Calculated properties

compound  space group  system  measured  functional  result
orthorhombic BaAlSi4O3N5  Cmc21  calculated at 600 K  -  r2SCAN meta-GGA  3rd-order/2nd-order force ratio in percent for thermal displacements with classical statistics 17; percentage contribution of four-phonon processes to the scattering of heat-carrying phonons 18; percentage contribution of tunneling to thermal conductivity 40
AlN(0001) covered by ZrRh3  -  -  -  r2SCAN meta-GGA  interfacial energy 1.94 J m⁻²
MnP-type IrSi  Pnma  -  a = 5.558, b = 3.211, c = 6.273 Å (diffraction, on the paper's own axes)  HSE06+D3  lattice constant a 5.513 angstrom; unit cell dimension b 3.080 angstrom; c lattice constant 6.314 angstrom
monoclinic Mn5SnO8  C2  -  -  r2SCAN+U  compression modulus 144 GPa
orthorhombic AlSbO4  Cmcm  -  -  HSE06 hybrid DFT  calculated VBM–CBM gap 3.25 eV
tetragonal SmBi2O4Br  P4/mmm  -  -  r2SCAN meta-GGA  ε(0) 26.4
TcAl3  Immm  -  -  r2SCAN+rVV10  shear modulus μ 83 GPa; elastic modulus 211 GPa
(411)-oriented orthorhombic Sr2YCu2GaO7 surface  Ima2  O termination above O (out of Cu2O5) and Sr  -  r2SCAN meta-GGA  vacuum work function 4.32 eV